MgO2 in Pa-3, -4.5% biaxial strain in the (001) plane, other dimensions held by HSE06 → frequency of the lowest Γ-point optical mode (negative values denote imaginary frequencies) 216.7 cm^-1
Ca2AuSi in Fm-3m by HSE06 → frequency of the lowest Γ-point optical mode (negative values denote imaginary frequencies) 64.81 cm^-1
perovskite KZnF3 by r2SCAN → frequency of the lowest Γ-point optical mode (negative values denote imaginary frequencies) 131.9 cm^-1, direction-averaged lattice contribution to the thermal conductivity at 300 K 3.288 W/mK, average lattice thermal conductivity of the isotopically pure crystal at 300 K 3.299 W/mK [observed: thermal conductivity 5.5 W/(m K) (295 K)]
LiO in C2/m, under uniaxial strain of -2.4% in the [010] direction by PBEsol → frequency of the lowest Γ-point optical mode (negative values denote imaginary frequencies) 217.3 cm^-1, direction-averaged lattice contribution to the thermal conductivity at 300 K 12.44 W/mK, average lattice thermal conductivity of the isotopically pure crystal at 300 K 12.54 W/mK
CuC2N3 in Cmcm by HSE06+D3(BJ) → frequency of the lowest Γ-point optical mode (negative values denote imaginary frequencies) 11.78 cm^-1
InGa2AsSb2 in Cm by PBEsol → frequency of the lowest Γ-point optical mode (negative values denote imaginary frequencies) 43.91 cm^-1, direction-averaged lattice contribution to the thermal conductivity at 300 K 10.89 W/mK, average lattice thermal conductivity of the isotopically pure crystal at 300 K 10.97 W/mK
CaIn2Te4 in Cccm by r2SCAN → frequency of the lowest Γ-point optical mode (negative values denote imaginary frequencies) 22.73 cm^-1, direction-averaged lattice contribution to the thermal conductivity at 300 K 0.590 W/mK, average lattice thermal conductivity of the isotopically pure crystal at 300 K 0.592 W/mK
Sc4RuZn in P4/mmm by SevenNet-0 (machine-learned potential) (remark: doubtful: it relaxed to a cell whose proportions differ from the given one's by over 8%) → frequency of the lowest Γ-point optical mode (negative values denote imaginary frequencies) 38.26 cm^-1
Sc2CdGa3 in P3m1 by PET-OMat-S (machine-learned potential) → frequency of the lowest Γ-point optical mode (negative values denote imaginary frequencies) 88.19 cm^-1
Ac2Lu2Te5S in Cm by r2SCAN → frequency of the lowest Γ-point optical mode (negative values denote imaginary frequencies) 40.36 cm^-1
RaAuSeF in P4/nmm, under biaxial strain of -0.5% in the (110) plane by HSE06 → frequency of the lowest Γ-point optical mode (negative values denote imaginary frequencies) -56.16 cm^-1
In4GaP2Sb3 in R3m, under biaxial strain of +1.6% in the (0001) plane by PBEsol → frequency of the lowest Γ-point optical mode (negative values denote imaginary frequencies) 26.76 cm^-1